| Formula | Space group | Case | Method | Remark | Result | lab value |
|---|---|---|---|---|---|---|
| TaVMn2Fe2Ge2 | #115 | - | r2SCAN+SOC | - | spin magnetization μ₀M 0.89 T | - |
| YRu4Ge6 | #121 | - | r²SCAN | - | second-order elastic constant C11 256 GPa; second-order elastic constant C12 101 GPa; second-order elastic constant C13 110 GPa; second-order elastic constant C33 274 GPa; second-order elastic constant C44 82.9 GPa; second-order elastic constant C66 64.3 GPa | - |
| CaGaO(BO3) | Ccc2 | (110) surface, ending in Ca over O and B, from the bulk band edges | r²SCAN | - | surface ionization energy 5.95 eV | - |
| D019 Fe3Sn | P63/mmc | - | r²SCAN | - | calculated band gap E_g 0.00 eV | - |
| MgSiO3 (magnesium metasilicate) | #12 | ε_biax = +2.4% in the (001) plane | r²SCAN | - | minimum optical phonon frequency ω_min at the Γ point (imaginary modes negative) 149.0 cm⁻¹; directionally averaged lattice thermal conductivity κ_L at 300 K 20.10 W/mK; orientation-averaged phonon thermal conductivity at 300 K for isotopically pure material 20.42 W/mK | unstrained MgSiO3 (enstatite, Pbca): thermal conductivity 4.47 W/(m K) (293 K) |
| Hf5TaRu6 | #71 | (001) surface, t_film = 20.3 Å | r2SCAN+SOC | - | density of states within about 0.2 eV of the Fermi energy 0.435 states/eV per atom | - |
| WTlOI4 | #12 | - | HSE | - | calculated band gap E_g 0.00 eV | - |
| L21 Fe2NbAl | - | (110) surface, Fe2NbAl-terminated, with Fe2NbAl beneath | r²SCAN | - | azimuthally averaged tensile surface stress 3.6 N/m | - |
| La2Pt3ZnSb4 | #115 | - | r²SCAN | - | density of states within about 0.2 eV of the Fermi energy 0.249 states/eV per atom | - |
| Li6PdH8 | #225 | - | r²SCAN | - | net magnetization 0.00 μ_B/atom | - |
| FeIr4 | #166 | - | SevenNet-l3i5 (machine-learned potential) | without LO-TO splitting | highest optical phonon frequency at Γ 353 cm⁻¹ | - |
| Be8CoIrAl2 | #115 | SL with (m, n) = (2, 2) | GGA-PBEsol | - | strong-absorption edge at α = 10 × 10⁴ cm⁻¹ 1.040 eV; optical reflectance for 589 nm light 49.46 %; refractive index at a wavelength of 589 nm 4.603; Im(ñ) at 589 nm 2.244; refractive index at a wavelength of 193 nm 1.972; Im(ñ) at 193 nm 2.641 | - |
| YCrOTe2 | #12 | at a temperature of 600 K | r²SCAN | - | phonon frequency below which 50% of the heat is carried for a grain size of 100 nm 60 cm⁻¹; phonon frequency below which 90% of the heat is carried for a grain size of 100 nm 111 cm⁻¹ | - |
| YInO3 (yttrium indium oxide) | #33 | - | SCAN+rVV10 | doubtful: it includes the strain energy of another functional's geometry | E_form -2.93 eV atom⁻¹ | - |
| ilmenite-type zinc metastannate | #148 | - | SOGGA11 | - | calculated direct gap E_g,dir 2.075 eV | band gap 3.7 eV (powder, optical absorption) |
| Cs3PrNd2Te6 | #12 | - | r2SCAN+rVV10 | - | effective mass of holes in the a direction 0.42 m₀; hole effective mass along [010] 0.42 m₀; hole effective mass perpendicular to the ab plane 2.4 m₀ | - |
| RbNa2Sn2I7 | #44 | - | r2SCAN+rVV10 | - | E_form -1.01 eV atom⁻¹ | - |
| MgSc2O4 | #227 | - | r²SCAN | - | hole self-trapping energy 0.46 eV; hole polaron level depth (ε_pol − E_VBM) 1.71 eV | - |
| Ga2SeS | Pmn21 | Bi substituting for Se (site 1 of 2), 1 in 8 | r2SCAN+D3(BJ) | - | calculated largest spacing between adjacent energy levels near the Fermi level 0.926 eV; calculated energy separation between the highest filled and lowest empty states 0.000 eV | - |
| CaAu4Al2 | #139 | - | r²SCAN | - | average Ca Bader charge 1.44 e; average Au Bader charge -1.12 e; average Al Bader charge 1.52 e | - |
| ScGa3 | R-3m | - | r²SCAN | - | Im ε_inter at ħω = 3 eV 16; Im ε_inter at ħω = 5 eV 9.9 | - |
| NaSnP | #164 | - | r2SCAN+rVV10 | - | net magnetization 0.00 μ_B/atom | - |
| CaO (calcium oxide) | #194 | - | r²SCAN | - | bulk/shear modulus ratio 2.60; compressional wave velocity 7.07 km s⁻¹; transverse elastic wave velocity v_t 3.56 km s⁻¹; average speed of sound 4.00 km s⁻¹; characteristic Debye temperature Θ 469 K; theoretical minimum κ_L 1.2 W/mK | CaO (Fm-3m): longitudinal speed of sound 8.094 km/s (300 K, isotropic average from elastic moduli); CaO (rock salt, Fm-3m): transverse speed of sound 4.928 km/s (single crystal, 298 K, Hill average from single-crystal constants, ultrasonic pulse), Debye temperature 673 K (single crystal, 298 K, from elastic constants, Hill average from single-crystal constants) |
| Al6WO12 | #148 | - | a learned potential, quasi-harmonic to first order, on a structure that the potential relaxed and DFT didn't | - | direction-averaged linear CTE at 300 K (MLIP) 5.2 ppm/°C; mean linear thermal expansion coefficient from 300 to 1000 K predicted by a machine-learning potential 7.1 ppm/°C; thermodynamic Grüneisen parameter at 300 K computed with a machine-learned interatomic potential 1.33; (∂P/∂T)_V at 300 K from a machine-learned interatomic potential 4.03 MPa/K; a-axis CTE at 300 K (MLIP) 5.4 ppm/°C; linear thermal expansion coefficient along the b axis at 300 K from a machine-learned potential 5.4 ppm/°C | - |